First-principles data

Formula	Space group	System	experiment	Functional	Remark	Result
C6H8MnO4	C2/c, monoclinic	-	volume 9.66 Å³/atom (120 K, diffraction)	r2SCAN+rVV10	-	V/N 9.4 Å3/atom
beryllium polyphosphate	P2_1/c, monoclinic	-	-	HSE06	-	calculated energy band gap 8.21 eV
Sc5Ge2 (scandium germanide)	C2/c, monoclinic	-	-	r2SCAN	-	calculated energy band gap 0.00 eV
Sr2MnHfS5 (strontium manganese hafnium sulfide)	Cmc2_1, orthorhombic	at a temperature of 600 K	-	r2SCAN	-	lattice contribution to the thermal conductivity 0.82 W/m·K; isotopically pure κ_ph 0.82 W/m·K; lattice thermal conductivity at a grain size of 100 nm 0.73 W/m·K; thermal diffusivity of the lattice 0.47 mm²/s; C_V 1.75 MJ/(m³ K); mode-heat-capacity-weighted average anharmonic linewidth as a percentage of frequency 7.0
ZrS2	P63mc	P on S's site, site 2b at 1/3 2/3 0.38	-	HSE06	further charges may be stable	(1+/1−) defect level above the top of the valence band 0.63 eV; (1+/1−) defect level below the bottom of the conduction band 1.15 eV
In2AsSe	R-3m, rhombohedral	-	-	r2SCAN	-	avg. Im ε_inter for λ from 800 to 2500 nm 6.4
RuO2	Pa-3	-	-	r2SCAN	-	Ru-4d N(E_F) per eV per Ru atom 0.84; O-2p N(E_F) per eV per O atom 0.18
wadeite-type Rb2TiSi3O9	-	at a temperature of 300 K	-	r2SCAN	-	cubic anharmonic force as a percentage of the harmonic force at classical thermal displacements 14; four-phonon scattering as a percentage of all scattering of heat-carrying phonons 15; percentage contribution of tunneling to thermal conductivity 22
Hf2NiRu intermetallic	P4/mmm, tetragonal	-	-	r2SCAN	-	ε′(633 nm) 3.6; imaginary part of the relative permittivity at 633 nm 17
2H-tungsten(IV) selenide	-	interstitial H atom neighboring an interstitial H atom (H(i)–H(i))	-	HSE06	-	metastable (2+/1+) defect level above the top of the valence band 0.85 eV; metastable (2+/1+) defect level below the bottom of the conduction band 0.60 eV
CaYCuAu intermetallic	Amm2, orthorhombic	-	-	r2SCAN	-	average Bader volume per Ca atom 14.3 Å³; average Bader volume per Y atom 18.5 Å³; average Bader volume per Cu atom 26.8 Å³; average Bader volume per Au atom 34.0 Å³
AuPd2In	I4/mmm	-	-	mBEEF	-	density of states within about 0.2 eV of the Fermi energy 0.255 states/eV per atom
Dy4Se3 (dysprosium selenide)	R-3m, rhombohedral	-	-	r2SCAN+rVV10	-	V/N 25.2 Å3/atom
K4CdAs2 (potassium cadmium arsenide)	R-3m, rhombohedral	-	-	r2SCAN+rVV10	-	average Bader volume per K atom 26.2 Å³; average Bader volume per Cd atom 41.8 Å³; average Bader volume per As atom 55.4 Å³
V2NiPd intermetallic	P4/mmm, tetragonal	-	-	r2SCAN	-	interband ε_2 at 0.5 eV 64; interband ε_2 at 0.75 eV 54; interband ε_2 at 1 eV 44; interband ε_2 at 1.25 eV 32; interband ε_2 at 1.5 eV 29; interband ε_2 at 2 eV 28
MgAl(HPO4)(PO4)·2H2O	P2_1, monoclinic	-	-	r2SCAN	-	number of 3p electrons per aluminum atom in filled states 0.7; aluminum 3p band centre (filled states only, valence band top at zero) -4.71 eV; number of 1s electrons per hydrogen atom in filled states 0.4; hydrogen 1s band centre (filled states only, valence band top at zero) -6.61 eV; number of 3p electrons per phosphorus atom in filled states 1.1; phosphorus 3p band centre (filled states only, valence band top at zero) -5.06 eV
NiPd3Cu4	Im-3m	-	-	r2SCAN	-	density ρ 10.25 g/cm3; E_hull (compound itself excluded from the hull) 71 meV per atom; E_coh per atom 4.10 eV per atom; DOS(E_F) 0.46 per eV per atom
La4B6O15	I-43d, cubic	-	-	HSE06	-	ΔH_f -2.91 eV per atom
Ni4AlAs3	P-6m2	-	-	r2SCAN	-	unscreened Drude plasma energy 5.49 eV; lowest principal unscreened plasma frequency 3.78 eV; energy of the lowest plasmon mode 19.35 eV; plasmonic FOM (−Re ε/Im ε) at 633 nm 0.29; fraction of incident sunlight absorbed by an opaque specimen 37 %; luminous transmittance of a 10 nm thick film 28 %
Zr6FeCo5 intermetallic	Cmmm, orthorhombic	-	-	PET-OMat-S (machine-learned potential)	without LO-TO splitting	ω_max(Γ) 237 cm^-1
Be3Al2C3	R-3m	-	-	r2SCAN	-	ΔH_f -0.21 eV per atom
Ag2Cr3Hf4Si3O24	C2, monoclinic	-	-	r2SCAN, of the electrons alone, at long wavelengths	-	optical birefringence 0.049; refractive index n 1.934
BaMoF5	C2/c	-	-	r2SCAN+U shifted to the HSE06 gap	-	refractive index at 589 nm for light polarized along c 1.51; index of refraction along b at a wavelength of 589 nm 1.52; refractive index along a* (λ = 589 nm) 1.54
alpha-calcium difluoride	-	Na on the Ca site neighboring an interstitial H atom (Na(Ca)–H(i))	-	HSE06	-	E_bind (Fermi level at the host's own trapped hole's level, isolated defects minus complex) 0.35 eV; E_bind (E_F = E_v + E_g/2, isolated defects minus complex) 1.07 eV; E_bind (n-type limit, E_F = E_c, isolated defects minus complex) -0.34 eV; E_bind (neutral pair from neutral constituents, isolated defects minus complex) 6.26 eV
YPd12Bi3 intermetallic	P4/mmm, tetragonal	-	-	r2SCAN	-	interband ε_2 at 0.5 eV 61; interband ε_2 at 0.75 eV 56; interband ε_2 at 1 eV 36; interband ε_2 at 1.25 eV 30; interband ε_2 at 1.5 eV 26; interband ε_2 at 2 eV 31
ZrPdPtIn intermetallic	F-43m, cubic	-	-	r2SCAN	-	average Bader volume per Zr atom 13.2 Å³; average Bader volume per Pd atom 19.1 Å³; average Bader volume per Pt atom 22.9 Å³; average Bader volume per In atom 16.4 Å³
YWN3 (yttrium tungsten nitride)	P2_1/m, monoclinic	-	-	r2SCAN	-	∂E_g/∂p -49.5 meV/GPa; calculated band gap volume deformation potential 4.75 eV; calculated a_V (lowest direct gap) 4.86 eV; inverse volume compressibility 95.9 GPa
CsNaGa2Cl8 (cesium sodium gallium chloride)	R-3, rhombohedral	-	-	r2SCAN+rVV10	-	electron effective mass 0.61 m0
Y3CuSiS7	P63	at 300 K	-	r2SCAN	-	cubic anharmonic force as a percentage of the harmonic force at classical thermal displacements 16; four-phonon scattering as a percentage of all scattering of heat-carrying phonons 6; percentage contribution of tunneling to thermal conductivity 10
Mo4Mn intermetallic	I4/m, tetragonal	-	-	r2SCAN + SOC	-	MAE density -0.94 MJ/m³; magnetic anisotropy energy (MAE) -0.45 meV per magnetic atom
Pt3Ag intermetallic	P4/mmm, tetragonal	-	-	rev-vdW-DF2	-	ΔH_f 0.03 eV per atom
Co5PtCu intermetallic	I4mm, tetragonal	-	-	SevenNet-0 (machine-learned potential)	without LO-TO splitting	ω_max(Γ) 260 cm^-1